Within PBE0, PbLuAgF6 (P-6, no. 174) is found to have a calculated E_g^dir of 6.54 eV and a crystal density of 8.08 g/cm³. cubic perovskite SrSiO3 was studied in a calculation of effective masses (r2SCAN on HSE06's structure, without spin-orbit coupling), where its hole effective mass in the lightest direction equals 1.57 mₑ, its maximum eigenvalue of the hole effective-mass tensor equals 1.57 mₑ, its separation ΔE between the top valence band and the next lower band at the hole band edge equals 0.00 eV, its smallest vertical gap to the next band up among states near the conduction band edge equals 2.51 eV and its minimum energy spacing between the highest and second-highest valence bands near the band edge equals 0.00 eV. rocksalt ScN (Fm-3m, no. 225) was studied in GGA-PBE, where its atomic volume equals 11.4 Å3/atom. As measured, ScN (Fm-3m) has a volume of 10.94 Å³/atom (diffraction). Within r²SCAN, CsNbN2 (I-42d, no. 122) (remark: without LO-TO splitting) is found to have a highest optical phonon frequency at Γ of 1040 cm^-1. Within GGA-PBE, Cs5CuSe3 (P63/mmc, no. 194) is found to have a net spin moment of 0.00 μB/atom. BaAg2TiSe4 (P2/c, no. 13) was studied in GGA-PBEsol, where its crystal density equals 5.24 g/cm³. Na2ZnTiO4 (P2/c, no. 13) was studied in DD-r2SCANH with spin-orbit coupling, where its difference between the lowest direct and fundamental band gaps (E_dir − E_g) in DD-r2SCANH equals 0.04 eV. KBeAs (P-6m2, no. 187) was studied in r²SCAN, where its ΔH_f equals -0.53 eV per atom. Li2AgBr2Cl (P-3m1) was studied in r²SCAN, where its calculated E_g equals 3.46 eV. rocksalt ScSb was studied in PET-OMAD-S (machine-learned potential), where its Voigt–Reuss–Hill shear modulus equals 36.36 GPa, its aggregate Young's modulus Y (VRH) equals 92.59 GPa, its elastic tensor component C11 equals 166.9 GPa, its elastic tensor component C12 equals 18.56 GPa, its elastic tensor component C44 equals 21.57 GPa and its Poisson's ratio (Hill) equals 0.273. α-Ti (P63/mmc, no. 194) (biaxial ε_∥ = -2.4%, (0001) plane) was studied in SevenNet-l3i5 (machine-learned potential) (remark: without LO-TO splitting), where its highest optical phonon frequency at Γ equals 99 cm^-1. Within PET-MAD-S 1.6+D3(BJ) (machine-learned potential), MgZn3O4 (Pm-3m, no. 221) is found to have an alloy formation enthalpy from the Fm-3m parent compounds MgO and ZnO of -5.321 meV atom⁻¹. wurtzite BP was studied in mBJ, where its electron effective mass m* equals 0.36 mₑ. Measurements on BP (zincblende, F-43m) find an electron mass of 0.67 m_e (300 K). HfCr2B2 (I4/mmm, no. 139) was studied in r²SCAN, where its crystal density equals 9.48 g/cm³, its energy above the lowest-energy combination of other phases equals 135 meV atom⁻¹, its E_coh equals 5.65 eV per atom and its Fermi-level density of states equals 0.37 per eV per atom. Pa2Ru2Sn (P4/mbm) (compare: mixture) was studied in PBE against the same mixture, where its ΔE_PBE vs. competing-phase mixture equals -30 meV atom⁻¹. Sr2MnTcO6 (I4/m, no. 87) was studied in r²SCAN, where its atomic volume equals 11.6 Å3/atom.